Calculated properties

[PBEsol] anatase (O2Ti), +3% biaxial strain in the (110) plane (remark: without LO-TO splitting): highest phonon wavenumber at q = 0 (without LO–TO splitting) = 624 cm⁻¹; vs experiment: unstrained O2Ti (anatase, I41/amd): highest zone-centre phonon 639 cm⁻¹ (powder, Raman)
[vdW-DF-cx] fluorite-type CoSi2 (Fm-3m) (remark: without LO-TO splitting): highest phonon wavenumber at q = 0 (without LO–TO splitting) = 352 cm⁻¹
[PBEsol] trigonal AlIn2N3 (P-3m1) (remark: without LO-TO splitting): highest phonon wavenumber at q = 0 (without LO–TO splitting) = 605 cm⁻¹
[r2SCAN+rVV10] rhombohedral AuScSe2 (R-3m) (remark: without LO-TO splitting): highest phonon wavenumber at q = 0 (without LO–TO splitting) = 298 cm⁻¹
[r2SCAN+rVV10] orthorhombic AuK2Sb (Cmcm) (remark: without LO-TO splitting): highest phonon wavenumber at q = 0 (without LO–TO splitting) = 183 cm⁻¹
[PET-MAD-S 1.6 (machine-learned potential)] NaCl-type SSc, +3% biaxial strain in the (111) plane, other dimensions held (remark: without LO-TO splitting): highest phonon wavenumber at q = 0 (without LO–TO splitting) = 289 cm⁻¹
[r2SCAN] triclinic CsO6VW (P1) (remark: without LO-TO splitting): highest phonon wavenumber at q = 0 (without LO–TO splitting) = 970 cm⁻¹
[PBEsol] tetragonal CaF4K2 (I4/mmm) (remark: without LO-TO splitting): highest phonon wavenumber at q = 0 (without LO–TO splitting) = 455 cm⁻¹